## FeB-type TiSi in Pnma
WC results
electronic DOS in a window of about ±0.4 eV centered on the Fermi energy: 0.417 states/eV per atom

## Ag7SiF12 in R-3
DFT-r2SCAN results
plasma frequency ω_p: 0.88 eV
Fermi velocity v_F (rms): 1.46 ×10⁵ m/s
λ × ρ_0: 99.8 ×10⁻¹⁶ Ω m²
smallest principal plasma frequency: 0.80 eV
largest intraband plasma frequency: 1.01 eV
resistivity–mean free path product along the best axis: 77.4 ×10⁻¹⁶ Ω m²

## AuGaSeTe in Cc, monoclinic
DFT-HSE06 results
remark: doubtful: it relaxed to a cell whose proportions differ from the given one's by over 8%
m_e*: 0.12 m0

## PbZnCd2SSe3 in Pm, monoclinic
MS2 results
remark: doubtful: it includes the strain energy of another functional's geometry
enthalpy of mixing ΔH_mix from the Pmm2 end members PbCd3SSe3 and PbZn3SSe3: -5.376 meV atom⁻¹

## gallium(III) nitride, F-Sc pair (F_{N}–Sc_{Ga})
DFT-HSE06 results
remark: shallow levels aren't counted
maximum stable charge: 2 e
most negative stable charge state: 0 e

## chalcopyrite Ga0.5Al0.5P
DFT-r2SCAN results
mean Bader basin volume V_Bader of Ga: 14.7 Å3
mean Bader basin volume V_Bader of Al: 6.3 Å3
mean Bader basin volume V_Bader of P: 30.3 Å3

## MgCd2Zn3S6 in P31m, trigonal
DFT-r2SCAN results
mean atomic volume: 21.9 Å^3/atom

## Ba8PtAg2 in C2/m, monoclinic
DFT-r2SCAN results
V_zz(Ag): -3.53 ×10²¹ V/m²
electric field gradient asymmetry η at the silver nucleus: 0.11

## Tl4NpO5 in I4/m, tetragonal
r2SCAN+U results
V_zz(Tl): 7.54 ×10²¹ V/m²
electric field gradient asymmetry η at the thallium nucleus: 0.68

## Ru3Zn in Pmmm
SevenNet-0 (machine-learned potential) results
mean atomic volume: 13.9 Å^3/atom

## Cu5Ag in Pmmm, orthorhombic
DFT-r2SCAN results
remark: metallic, and in good metals electrons carry most of the heat
bulk/shear modulus ratio: 3.16
longitudinal sound velocity: 4.70 km/s
transverse wave speed c_T: 2.22 km/s
average sound velocity: 2.49 km/s
Debye characteristic temperature: 320 K
κ_L,min: 0.94 W/m·K

## CaCrF6 in R-3, rhombohedral, (0001) facet, terminated by half a layer of Ca, with 3 F beneath, from the bulk band edges
DFT-HSE06 results
surface EA: 7.06 eV

## interface between Pd2Ge and Si(001)
DFT-r2SCAN results
interface energy per unit area: 0.56 J/m^2

## V2Cu3Pd3 in Fmmm, orthorhombic
MACE-MPA-0 (machine-learned potential) results
bulk modulus: 152 GPa

## C54 titanium digermanide in Fddd, orthorhombic, ε_[010] = +1.5%, uniaxial
DFT-r2SCAN results
mean atomic volume: 16.0 Å^3/atom
lab value: unstrained TiGe2 (Fddd): volume 15.97 Å³/atom (diffraction)

## Ca2RuPt3Ge4 in P-4m2, tetragonal
DFT-r2SCAN results
shear modulus μ: 45.1 GPa
elastic modulus (E): 121 GPa
Poisson's coefficient ν: 0.34
volumetric mass density: 9.54 g/cm^3
bulk modulus of elasticity: 128 GPa
universal anisotropy: 0.12

## Al14Si3N18 in P3m1, N vacancy
the study of a defect in HSE06 (on r2SCAN's structures) results
donor level below the CBM (HSE06): 1.55 eV
acceptor transition level of the defect above the valence band maximum (HSE06): 3.43 eV
HSE06-calculated depth of the deepest anion vacancy defect level, measured from the nearer of the VBM and CBM: 1.55 eV

## Sr5Ag4Zn in P4/mmm, tetragonal
DFT-r2SCAN results
reflection dip wavelength λ_dip: 570 nm
reflectance at the dip minimum: 41 %

## Au2InSb in P-6m2, hexagonal
DFT-r2SCAN results
unscreened intraband plasma energy: 6.32 eV
smallest principal value of unscreened ħω_p: 5.70 eV
lowest volume plasmon energy E_p: 11.76 eV
plasmonic quality factor −ε_1/ε_2 at 633 nm: 0.50
solar-weighted absorptance of an optically thick sample: 29 %
daylight transmittance of a 10 nm film: 16 %

## C19H13N in C2/c
r2SCAN+rVV10 shifted to the HSE06 gap results
zero-frequency electronic refractive index: 1.99
electronic part of the relative permittivity (ε_el): 3.98
n(589 nm): 2.15
optical anisotropy Δn in the long-wavelength limit: 0.571
birefringence Δn at 589 nm: 0.733
direct absorption edge (α = 1 μm⁻¹): 2.63 eV

## YMg2As2 in P-3m1, trigonal
DFT-r2SCAN results
mean Bader basin volume V_Bader of Y: 17.2 Å3
mean Bader basin volume V_Bader of Mg: 6.5 Å3
mean Bader basin volume V_Bader of As: 40.5 Å3

## CaYPt4 in F-43m, cubic
DFT-r2SCAN results
mean Bader basin volume V_Bader of Ca: 12.5 Å3
mean Bader basin volume V_Bader of Y: 15.0 Å3
mean Bader basin volume V_Bader of Pt: 21.1 Å3

## yttrium monoselenide in P6_3/mmc, hexagonal
DFT-r2SCAN results
mean Bader basin volume V_Bader of Y: 16.3 Å3
mean Bader basin volume V_Bader of Se: 31.9 Å3

## Hf2Au2InGa in R3m, rhombohedral, (1+1) SL
SCAN results
formation enthalpy: -0.73 eV per atom